| compound | symmetry | system | functional | remark | result | observed |
|---|---|---|---|---|---|---|
| MnHfSi₂Se₆ | R3 | - | HSE06+D3 | - | calculated VBM–CBM gap 1.72 eV | - |
| IrPdZn₆ | Pmm2 | - | r2SCAN | - | unscreened Drude plasma frequency ħω_p 5.69 eV; smallest principal Drude plasma energy ħω_p 3.97 eV; position of the lowest plasmon resonance 14.56 eV; negative of the ratio of the real to the imaginary part of the permittivity at 633 nm 0.43; total solar absorptance of an opaque surface 36 %; visible transmittance T_vis at a film thickness of 10 nm 27 % | - |
| Y₂PdAg | Fm3̄m | - | r2SCAN | - | volume-normalized absorption cross section of a small nanosphere in water (400–700 nm) 33 μm²/μm³; volume-normalized absorption cross section of a small nanosphere in water (700–1350 nm) 9.0 μm²/μm³ | - |
| Rb₅Br₄F | I4 | - | r²SCAN+rVV10 shifted to the HSE06 gap | - | refractive index perpendicular to the c axis at 589 nm 1.60; refractive index nc at 589 nm 1.61 | - |
| ordered In₀.₂Ga₀.₂Al₀.₆P | Imm2 | biaxially strained by +0.5% in the (001) plane | r2SCAN | - | length of lattice vector a 3.947 Å; unit-cell edge length b 3.947 Å; c 27.67 Å; ρ_calc 3.238 g/cm^3; average nearest-neighbor distance ⟨dNN⟩ 2.395 Å; shortest P nearest-neighbour distance 2.374 Å | - |
| ordered MgSn₀.₅Ge₀.₅N₂ | Pmn2₁ | - | r2SCAN | - | frequency of the highest phonon mode 773 cm^-1; frequency of the uppermost LO branch as q → 0 773 cm^-1; mean phonon frequency 419 cm^-1; Debye temperature θD from the average phonon frequency 804 K; largest frequency gap in the phonon band structure 59 cm^-1; vibrational zero-point energy 78.0 meV per atom | - |
| LaCuGa₂Si | Imm2 | - | r2SCAN | - | ⟨V_Bader⟩(La) 21.9 Å³; ⟨V_Bader⟩(Cu) 15.8 Å³; ⟨V_Bader⟩(Ga) 17.7 Å³; ⟨V_Bader⟩(Si) 19.6 Å³ | - |
| Cs2SnCl2I2 | I4/mmm | - | HSE12s | - | calculated VBM–CBM gap 2.09 eV | optical gap = 2.62 eV |
| ordered LaGa₂.₅Al₁.₅ | Ibam | - | r2SCAN | - | density of electronic states at εF 0.34 per eV per atom | - |
| NiZr2N2 | I4/mmm | - | r2SCAN | - | formation energy per atom -1.56 eV atom⁻¹ | - |
| NaZnSiO3(OH) | P212121 | - | r2SCAN | - | avg. Bader charge (Na) 0.90 e; avg. Bader charge (Zn) 1.36 e; avg. Bader charge (H) 0.64 e; avg. Bader charge (Si) 3.31 e; avg. Bader charge (O) -1.55 e | - |
| NaAlGe | P4/nmm | - | r2SCAN | - | number of 3p electrons per aluminum atom in filled states 1.9; mean energy of the filled aluminum 3p states measured from the Fermi level -4.93 eV; number of 4s electrons per germanium atom in filled states 1.4; mean energy of the filled germanium 4s states measured from the Fermi level -8.18 eV; number of 4p electrons per germanium atom in filled states 3.4; mean energy of the filled germanium 4p states measured from the Fermi level -2.65 eV | - |
| LiCr(TeO₃)₂(101̄0) | P3 | - | r²SCAN+U | - | surface energy 0.85 J/m² | - |
| Rh(001) on Sc2Si2O7(110) (thortveitite structure) | - | - | r²SCAN+rVV10 | this method failed a lab check: a work of adhesion's change between two substrates | work of interfacial separation per unit area 1.28 J/m²; adhesion work (no more than twice the surface energy of the metal) 1.28 J/m²; wetting angle 126 deg | - |
| HfNiCuAl | P6̄m2 | - | r2SCAN | - | orbital-resolved DOS at EF for Hf 5d (eV⁻¹ per Hf atom) 1.06; orbital-resolved DOS at EF for Ni 3d (eV⁻¹ per Ni atom) 0.47; orbital-resolved DOS at EF for Cu 3d (eV⁻¹ per Cu atom) 0.20; orbital-resolved DOS at EF for Al 3p (eV⁻¹ per Al atom) 0.42 | - |
| PbCu₂(TeO₃)₂Cl₂ | P2₁ | - | r²SCAN+U | - | mean atomic volume 16.9 Å^3/atom | - |
| AlB₂N₃ | Imm2 | P = 2 GPa | MN15 | - | calculated lowest direct band-gap energy E_dir 6.498 eV | - |
| Be₄WO₇ | F4̄3m | - | r2SCAN | - | ⟨V_Bader⟩(Be) 1.4 Å³; ⟨V_Bader⟩(W) 8.4 Å³; ⟨V_Bader⟩(O) 13.4 Å³ | - |
| K₄GeSe₄ | P4̄3n | Se on the Ge site, 2a site at (0, 0, 0) | r²SCAN+rVV10 with HSE06 band edges | further charges may be stable | emission FWHM at 300 K for hole capture in charge state -1 0.54 eV | - |
| Na₄RuH₆ | R3̄c | - | r2SCAN | - | E_above_hull 0.0 meV per atom; E_coh 2.59 eV atom⁻¹; ρ_calc 2.49 g/cm^3 | - |
| Sr₂TaO₄ | I4/mmm | - | r2SCAN | - | width of the transparency window above the lowest plasmon 2.96 eV; width of the photon-energy interval showing hyperbolic behaviour 0.24 eV; chroma 32; CIE 1976 lightness (L*) 38; a* (+ red, − green) 27; CIELAB yellow-blue coordinate b* 16 | - |
| PbInO₂(0001) | R3̄m | - | LDA | - | E_vac − EF 2.90 eV | - |
| KNiAsO₄ | R3̄ | - | r²SCAN+U | - | basal-plane hole effective mass 8.2 m_0 | - |
| BaPuBr₆ | R3̄ | - | r²SCAN+rVV10 shifted to the HSE06 gap | - | refractive index perpendicular to the c axis at 589 nm 2.09; refractive index nc at 589 nm 2.27 | - |